Computed values

[HSE06 with r2SCAN's spin-orbit shift] BiTeI/Bi2Se3 heterobilayer: computed energy gap of Bi2Se3 = 0.915 eV, computed energy gap of BiTeI = 1.17 eV
[DFT-HSE06] monoclinic HfO2 (space group P21/c), S on O's site next to Sn on Hf's site (remark: S_O–Sn_Hf(+8) has rearranged away from the named sites; the host may rearrange around S_O–Sn_Hf(+8); S_O–Sn_Hf(+8) may not be converged; a level of S_O–Sn_Hf may be missing): net spin moment at charge +8 = 0 μ_B
[DFT-r2SCAN] Fe3Ga4 (space group #12): iron 3d occupation number per atom = 6.8, occupied Fe 3d band center relative to the Fermi level = -2.62 eV, gallium 4s occupation number per atom = 1.1, occupied Ga 4s band center relative to the Fermi level = -6.79 eV, gallium 4p occupation number per atom = 2.3, occupied Ga 4p band center relative to the Fermi level = -4.11 eV
[DFT-r2SCAN] BaCrNiAs2 (space group #119): saturation magnetic polarisation J_s = 0.22 T, degree of spin polarisation at the Fermi energy = 100 %
[HSEsol] Tl2Si2O5 (space group #60): atomic volume = 17.1 Å^3/atom
[DFT-r2SCAN] Hf3Ti2Al (space group Cmmm): ρ = 9.27 g/cm³
[r2SCAN+U] PrCrTeO6(10-10) slab (space group #163), Cr (out of CrTe) termination above half a layer of O, half a layer of O, Te (out of CrTe) and Pr2O4, from the bulk band edges (remark: 4f levels left out): surface ionization potential = 5.85 eV
[DFT-r2SCAN] Cu2(PO4)F (space group #15), evaluated at temperature T = 300 K: phonon thermal conductivity = 1.4 W/mK, κ_L (isotopically pure) = 1.4 W/mK, lattice thermal conductivity at a grain size of 100 nm = 1.4 W/mK, lattice thermal diffusivity = 0.52 mm²/s, ρc_v = 2.76 MJ/(m³ K)
[r2SCAN + spin-orbit coupling] Bi(HF)(BF4)2F (space group #11): hole-band spin splitting = 0.00 meV, coefficient α of the SOC-induced valence-band spin splitting = 0.00 eV Å, conduction-band spin splitting = 0.00 meV, conduction-band spin-splitting constant α = 0.00 eV Å
[BEEF-vdW] LiIrO2 (space group #166) (remark: doubtful: the result may have an error that comes from the set-up or the analysis): frequency of the lowest Γ-point optical mode (negative values denote imaginary frequencies) = 172.2 1/cm
[DFT-r2SCAN] Ba5Ga5Sn (space group #187): tin 5s occupation number per atom = 1.7, occupied Sn 5s band center relative to the Fermi level = -6.41 eV, tin 5p occupation number per atom = 4.3, occupied Sn 5p band center relative to the Fermi level = -1.06 eV
[r2SCAN+rVV10] RbBr (space group #63): E_f = -1.97 eV atom⁻¹; vs experimental value: RbBr (cubic, Fm-3m): formation enthalpy -394.6 kJ/mol (298 K)
[r2SCAN+rVV10 shifted to the HSE06 gap] Na2CaP2S6·8H2O (space group #15): refractive index at 589 nm at 31° to the c axis = 1.88, n(589 nm) at 57° from the a axis = 1.92, RI at 589 nm (along b) = 1.92
[DFT-PBEsol] SrMg2Ir2, (100) film, about 11 Å thick (on the ordered crystal's own axes), with Co for the outermost Ir: density of states N(E) averaged over approximately E_F ± 0.2 eV = 0.851 states/eV per atom, spin polarization P close to the Fermi level = -47.42 %, max. atomic spin moment m_s = 1.477 μ_B
[r2SCAN+rVV10] Rb2GaBS4 (space group Fddd): energy separation between the two highest valence bands = 0.00 eV
[HSE06 + spin-orbit coupling] monoclinic RbTaO3 (space group #12), mobile holes (h⁺) (remark: The holes are so heavy that they may hop rather than move in bands, which the calculation assumes): thermoelectric power at 600 K and a carrier density of 1e+18 cm⁻³ = 786 μV K⁻¹, thermoelectric power at 600 K and a carrier density of 1e+19 cm⁻³ = 587 μV K⁻¹, thermoelectric power at 600 K and a carrier density of 1e+20 cm⁻³ = 389 μV K⁻¹, thermoelectric power at 600 K and a carrier density of 1e+21 cm⁻³ = 189 μV K⁻¹
[DFT-r2SCAN] Ba2Pt4In3Ge (space group #115): ρλ figure of merit along the worst transport axis = 45.7 ×10⁻¹⁶ Ω m²
[DFT-r2SCAN] Rh2Si (space group #225): R(450 nm) = 59 %, R(550 nm) = 55 %, R(633 nm) = 64 %, R(650 nm) = 65 %
[DFT-r2SCAN] MgIr (space group Cmmm): hyperbolic bandwidth = 0.00 eV, average interband ε₂ between 800 and 2500 nm = 37
[DFT-r2SCAN] CsGdTe3O8 (space group #148): saturation magnetic polarisation J_s = 0.36 T
[DFT-r2SCAN] Ag3Al4 (space group #44): hyperbolic bandwidth = 0.00 eV, average interband ε₂ between 800 and 2500 nm = 59
[r2SCAN+rVV10] KBaPS4 (space group Pnma): bulk modulus K = 21 GPa
[r2SCAN shifted to the HSE06 gap] K3CrH7 (space group #42): refractive index for 589 nm light polarised parallel to the a-axis = 1.74, RI at 589 nm (along b) = 1.70, c-axis refractive index at 589 nm = 1.74
[DFT-r2SCAN] Ca3GaAs3 (space group #62): centre of the most intense infrared absorption band = 182 1/cm, highest infrared intensity among the vibrational modes = 702 km/mol, ΣI_IR = 2553 km/mol, maximum polar-mode LO frequency ω_LO = 267 1/cm
[DFT-r2SCAN] Pr6Fe13Pb (space group #140): atomic volume = 19.9 Å^3/atom; vs experimental value: volume 19.35 Å³/atom (diffraction)
[DFT-r2SCAN] γ''-FeN: unit cell dimension a = 4.208 Å, mean nearest-neighbour distance = 1.822 Å, average nearest-neighbor distance around Fe (CN = 4) = 1.822 Å; vs experimental value: a = 4.33 Å (γ″, zincblende)
[DFT (LDA)] GaBiSe2Te (space group #156), under biaxial strain of -0.8% in the (0001) plane: density of states N(E) averaged over approximately E_F ± 0.2 eV = 0.111 states/eV per atom, strain-induced change in total energy = 1.040 meV per atom, direction-averaged in-plane stress σ_ip (positive for tension) = -0.786 GPa
[DFT-r2SCAN] MgZr(BO3)2 (space group #148): E_f = -3.04 eV atom⁻¹
[SevenNet-l3i5 (machine-learned potential)] La2PtRhP2 (space group #187) (remark: without LO-TO splitting): top zone-centre optical mode = 263 1/cm
[r2SCAN with HSE06 band edges] CaCuN (space group #131), Li_Ca: ε(0/−) − E_v = 0.08 eV, E_c − ε(0/−) = 1.31 eV
[an estimate of Ce³⁺'s light (r2SCAN+U ΔSCF and a learned potential's force constants, scaled to measurement)] LaAlI6 (space group P-1): estimated Ce³⁺ 5d→4f emission energy = 3.07 eV
[DFT-r2SCAN] BaDyCo4O7 (space group #36): Curie–Weiss temperature excluding 4f moments = -380 K